Computed values

At the vdW-DF-cx level, the (101) face of rutile SnO2 (P4_2/mnm) (13.3 Å film) shows a surface ionization energy of 7.25 eV. Experiment gives SnO2 (rutile, P42/mnm) a surface ionisation energy of 8.5 eV.
According to r2SCAN+rVV10, the (110) face of C28H26Mn2N4O10 (P-1) (top layer H, then MnCH, from the bulk band edges) has a surface ionization energy of 5.06 eV.
According to r2SCAN+rVV10, the (100) face of AcTe2 (P2_1/c) has a surface ionization energy of 4.78 eV.
According to PBEsol, the (11-20) face of CsTlZn2Sb2 (P-3m1) (4.5 Å film) has a surface ionization energy of 3.94 eV.